When Nb2B3 in Imm2 is calculated with HSE06 hybrid DFT, the volume is 11 Å³/atom.
We ran MACE-MPA-0 (machine-learned potential) on Sc2InAuO6 in P-1 and found that its volume is 12 Å³/atom.
We ran r2SCAN meta-GGA on Li2ThAs2 in P-3m1 and found that its volume is 22 Å³/atom.
When Ti4Ga5Sn in P4/m is calculated with r2SCAN meta-GGA, the volume is 16 Å³/atom.
When SrLaSi4 in I-4m2 is calculated with DFT-LDA, the volume is 21 Å³/atom.
We ran r2SCAN meta-GGA on ZrRuZn2 in Pmmn and found that its volume is 16 Å³/atom.
We ran r2SCAN+rVV10 on La3CoBi in I4/mcm and found that its volume is 30 Å³/atom.
We ran r2SCAN meta-GGA on MgRuTe in F-43m and found that its volume is 20 Å³/atom.
We ran r2SCAN meta-GGA on FeO3 in Pm-3m and found that its volume is 12 Å³/atom.
When In4Ga2AlAsSb6 in Cm is calculated with GGA-PBEsol, the volume is 31 Å³/atom.
When SrPdSe in I41md is calculated with MS2, the volume is 23 Å³/atom.
When SbTe3 in C2/m is calculated with r2SCAN+rVV10, the volume is 31 Å³/atom.
When Cu2BeSiSe4 in I-4 is calculated with GGA-PBEsol, the volume is 19 Å³/atom.
We ran r2SCAN meta-GGA on Pd2CuIn in P4/mmm and found that its volume is 15 Å³/atom.
When SbIn3S6 in P21/m is calculated with GGA-PBEsol, the volume is 23 Å³/atom.
We ran r2SCAN+rVV10 on ScInO2Cl2 in Pmm2 and found that its volume is 19 Å³/atom.
We ran HSE12 on ScPt2Si2 in C2/m and found that its volume is 16 Å³/atom.
When In5N4P in R3m (uniaxial strain ε = -2.25% along [0001]) is calculated with GGA-PBEsol, the volume is 17 Å³/atom.
When Fe3IrP2 in Pmc21 is calculated with r2SCAN meta-GGA, the volume is 12 Å³/atom.
When Eu2NiN in Cmcm is calculated with r2SCAN meta-GGA, the volume is 19 Å³/atom.
When Sn3Si3N8 in C2 is calculated with HSE06 hybrid DFT, the volume is 12 Å³/atom.
We ran GGA-PBEsol on TiMoNi in I4mm and found that its volume is 14 Å³/atom.
When LiSnAs in R-3m is calculated with r2SCAN+rVV10, the volume is 22 Å³/atom.
We ran r2SCAN meta-GGA on RbNaCa2Nb4O13 in P4/mmm and found that its volume is 14 Å³/atom.
When InPuCl5 in C2/c is calculated with r2SCAN+rVV10, the volume is 29 Å³/atom.
When Ca2Ga4SO7 in R3m is calculated with SevenNet-0 (machine-learned potential), the volume is 13 Å³/atom.
We ran r2SCAN+rVV10 on CuSc2Te2F4 in P21/c and found that its volume is 21 Å³/atom.
We ran r2SCAN meta-GGA on HfFeNi4 in F-43m and found that its volume is 12 Å³/atom.
We ran MEAM (force field) on 36H-SiC in P3m1 (-1.5% biaxial strain in the (0001) plane) and found that its volume is 10 Å³/atom. In the lab, unstrained SiC (P3m1) shows a volume of 10.33 Å³/atom (diffraction).
We ran r2SCAN+U on PbCu2O4 in I41/a and found that its volume is 11 Å³/atom.
We ran r2SCAN meta-GGA on ScMnPt2 in P4/mmm and found that its volume is 16 Å³/atom.
When TiSi in P4/mmm is calculated with r2SCAN meta-GGA, the volume is 14 Å³/atom.